{"compound": "interface of Ge0.25Si0.75 with Ge0.46875Si0.53125 (substrate: Ge0.25Si0.75(001))", "method": "HSE06+SOC", "E_v(Ge0.25Si0.75) - E_v(Ge0.46875Si0.53125) [eV]": -0.221, "calculated band gap of Ge0.25Si0.75 [eV]": 1.020, "calculated band gap of Ge0.46875Si0.53125 [eV]": 0.920}
{"compound": "In1 Pt2 Sb1 Ti2", "space_group": "I4̄2d, tetragonal", "system": "T/K = 600", "method": "DFT (r2SCAN)", "percentage ratio of third-order to harmonic forces under classical thermal sampling": 22, "Γ_4ph as a percentage of Γ_total for heat-carrying phonons": 9, "coherence contribution to lattice thermal conductivity in percent": 5}
{"compound": "RbCaNpCl6", "space_group": "P-31c", "method": "r2SCAN+U", "V_zz(Rb) [×10²¹ V/m²]": -0.31, "Rb quadrupolar asymmetry parameter η_Q": 0.00, "Rb quadrupolar coupling constant C_Q (absolute value) [MHz]": 1.01, "maximum rubidium nuclear quadrupole resonance (NQR) frequency [MHz]": 0.507, "V_zz(Ca) [×10²¹ V/m²]": 0.44, "Ca quadrupolar asymmetry parameter η_Q": 0.00}
{"compound": "In3 Ti2 Zn3", "space_group": "Pmmm, orthorhombic", "method": "DFT (r2SCAN)", "plasma frequency ω_p [eV]": 4.47, "Fermi velocity v_F (rms) [×10⁵ m/s]": 6.20, "electrical resistivity times electron MFP [×10⁻¹⁶ Ω m²]": 16.5, "minimum unscreened plasma frequency [eV]": 4.27, "maximum Drude plasma frequency [eV]": 4.61, "product of bulk resistivity and mean free path (ρ_0λ) along the optimal axis [×10⁻¹⁶ Ω m²]": 14.8}
{"compound": "Ti2Te2S", "space_group": "P21/m", "method": "DFT (r2SCAN)", "Curie temperature (Tc) [K]": 123, "mean-field estimate of the ordering temperature [K]": 223, "spin-wave bandwidth [meV]": 341}
{"compound": "As1 In1 O3", "space_group": "R3m, rhombohedral", "method": "DFT (r2SCAN)", "minimum swap energy ΔE_swap over pairs of unlike atoms [eV]": 3.60}
{"compound": "Ag1 F6 K1 Ni2", "space_group": "P4/mmm, tetragonal", "method": "r2SCAN+U", "separation of the two highest valence bands in the VBM spin channel [eV]": 0.00}
{"compound": "O2 Zr1", "space_group": "P4₂/nmc, tetragonal", "system": "under 20 GPa pressure", "method": "DFT (r2SCAN)", "volume [A^3/atom]": 10.4, "measured": "O2 Zr1 (P42/nmc) at ambient pressure: volume = 11.16 Å³/atom (diffraction)"}
{"compound": "Ir8 Ta1", "space_group": "I4/mmm, tetragonal", "method": "the Boltzmann equation for a metal (on r2SCAN's electron-phonon coupling, with PBEsol's spin-orbit correction)", "conduction-electron mean free path at 300 K calculated with r2SCAN plus any correction for spin-orbit interaction [nm]": 4.9, "ρ_ph(300 K) from r2SCAN with any SOC correction [μΩ·cm]": 23.37, "r2SCAN square-wire resistivity ρ (w = 8 nm, T = 300 K, any SOC correction included) [μΩ·cm]": 27.7, "Drude relaxation time at 300 K (r2SCAN, with any spin-orbit correction) [fs]": 8.5, "ratio of the resistivity along the least conductive direction to that along the most conductive": 1.56, "ρ_el-ph (T = 300 K, lowest-resistivity direction) [μΩ·cm]": 17.78}
{"compound": "Rh1 Sn2 Sr1 Zn1", "space_group": "P4/nmm, tetragonal", "method": "DFT (r2SCAN)", "ρ × λ (worst axis) [×10⁻¹⁶ Ω m²]": 28.2}
{"compound": "ordered Cs₀.₅Li₀.₅NH₂", "space_group": "P6₂22, hexagonal", "method": "DFT (r2SCAN)", "dimensionless Fröhlich coupling strength for electrons": 3.81, "E_b (electron polaron) [meV]": 137, "polaron effective mass m*_p (electron) [mₑ]": 1.1, "average longitudinal optical (LO) phonon energy [meV]": 34}
{"compound": "La4CuAu3", "space_group": "Pmm2", "method": "DFT (r2SCAN)", "lanthanum 5d occupation number per atom": 2.2, "E_F-referenced center of mass of the occupied La 5d partial DOS [eV]": -2.04, "lanthanum 4f occupation number per atom": 0.2, "E_F-referenced center of mass of the occupied La 4f partial DOS [eV]": -2.02, "copper 3d occupation number per atom": 9.7, "E_F-referenced center of mass of the occupied Cu 3d partial DOS [eV]": -3.05}
{"compound": "Ga1 Zn1", "space_group": "Cmcm, orthorhombic", "method": "DFT (r2SCAN)", "modulus of elasticity in shear [GPa]": 25.9, "Young's modulus of elasticity [GPa]": 69.5, "Poisson ratio": 0.34, "mass per unit volume [g/cm^3]": 7.01, "modulus of hydrostatic compression [GPa]": 72.6, "universal elastic anisotropy (A_U)": 1.9}
{"compound": "(0001) Ce1 Cl6 Cs2 surface", "space_group": "P3̄m1, trigonal", "system": "18.0 Å thin film", "method": "DFT (LDA)", "remark": "doubtful: it includes the strain energy of another functional's geometry", "γ_surf [J/m^2]": 0.10}
{"compound": "Rh1 Si3 Tb1", "space_group": "I4mm, tetragonal", "system": "positive charge carriers (holes)", "method": "r2SCAN+SOC", "remark": "The undoped crystal's own electrons and holes change the coefficient by 10 μV/K or more up to 10²¹ per cm³ at 300 K, up to 10²¹ at 600 K and up to 10²¹ at 900 K, and the second set's often at heavier doping and lower temperature too. Those values hang on the overlap, and on giving electrons and holes the same relaxation time. In the DFT code and without spin-orbit coupling, HSE06 gives these bands no gap", "Seebeck coefficient at 300 K and a carrier concentration of 1e+18 cm⁻³ [μV/K]": 3, "Seebeck coefficient at 300 K and a carrier concentration of 1e+19 cm⁻³ [μV/K]": 3, "Seebeck coefficient at 300 K and a carrier concentration of 1e+20 cm⁻³ [μV/K]": 3, "Seebeck coefficient at 300 K and a carrier concentration of 1e+21 cm⁻³ [μV/K]": 2}
{"compound": "Au2 Ga2 Sr1 Zn1", "space_group": "P3̄m1, trigonal", "method": "DFT (r2SCAN)", "distance between the nearest gold and gallium atoms [Å]": 2.55, "distance between the nearest gold and zinc atoms [Å]": 2.86, "distance between the nearest strontium and gallium atoms [Å]": 3.36}
{"compound": "BaMn3Fe3O11", "space_group": "Cmcm", "method": "hybrid DFT (HSE06)", "calculated direct band gap [eV]": 2.09}
{"compound": "Cd1 Te1", "method": "HSE06+SOC", "intrinsic S at 900 K [μV/K]": -464}
{"compound": "Sc5Ru4Zn", "space_group": "P4/mmm", "method": "DFT (r2SCAN)", "λ at the reflectance dip [nm]": 660, "dip reflectance [%]": 39}
{"compound": "film of CuBr(110) on CuInSe₂(110)", "method": "r2SCAN+rVV10 with dielectric-dependent hybrid r2SCAN band edges", "remark": "not checked against measurements", "E_v(CuBr) - E_v(CuInSe₂) [eV]": -0.49, "E_c(CuBr) - E_c(CuInSe₂) [eV]": 1.41}
{"compound": "Fe2CoZnN", "space_group": "P4/mmm", "method": "DFT (r2SCAN)", "ρ × λ (worst axis) [×10⁻¹⁶ Ω m²]": 19.5, "spin polarization P of the electric current [%]": 16}
{"compound": "γ(H)-Bi₂MoO₆", "method": "B3LYP", "remark": "it relaxed far from the starting structure", "calculated energy band gap [eV]": 4.50, "measured": "Bi2MoO6 (orthorhombic Aurivillius, Pca21): band gap = 2.54 eV (powder, UV-vis diffuse reflectance)"}
{"compound": "In3 Pd2", "space_group": "P3̄m1, trigonal", "method": "r2SCAN+rVV10", "cohesion energy [eV per atom]": 3.92}
{"compound": "BaTa on an amorphous HfSiO₄ substrate", "method": "DFT (r2SCAN)", "remark": "a learned potential made the glass", "work function of the separated electrode [eV]": 2.290, "unrelaxed work of separation [J/m^2]": 2.152}